Calculated properties

compound, symmetry, system, experimental value, theory, remark, result
zinc-blende AlP, No. 216, +2.4% biaxial strain in the (001) plane, -, PBEsol+D3(BJ), -, volume 20 Å³ per atom
O3-NaRhO₂, -, -, "band gap = 1.8 eV (298 K, UV-vis diffuse reflectance)", DD-r2SCANH with spin-orbit coupling, -, calculated band gap 3.5 eV
GdAuAl₃, No. 123, -, -, r2SCAN, the magnetic order is undecided, largest atomic moment 7.15 μB; magnetisation 0.00 T; size of the spin polarisation at Fermi level 2 %; lead of parallel spins over the best other order -5 meV per magnetic atom
Ac₂HgCdIn₂Ga₄, No. 115, -, -, r2SCAN, -, density 8.76 g/cm³; cohesive energy 2.97 eV/atom; states at Fermi level 0.21 per eV per atom
Zr₅NiBi₃, No. 193, -, -, "PBEsol, quasi-harmonic to first order", -, mean linear thermal expansion at 300 K by PBEsol 10.8 10⁻⁶/K; mean linear thermal expansion from 300 to 1000 K by PBEsol 11.3 10⁻⁶/K; mean Grüneisen parameter at 300 K by PBEsol 1.90; thermal pressure coefficient at 300 K by PBEsol 3.63 MPa/K
Pd₂AgCd, No. 139, -, -, r2SCAN, -, density 10.92 g/cm³; energy above competing phases -10 meV/atom; cohesive energy 3.34 eV/atom; states at Fermi level 0.22 per eV per atom
rock-salt CsCl, No. 225, -, "CsCl (CsCl type, Pm-3m): band gap = 8.3 eV (mostly low-temperature values)", HSE06, -, calculated least direct gap 6.31 eV
Sr₂Cl, No. 164, -, -, r2SCAN, -, volume 38 Å³ per atom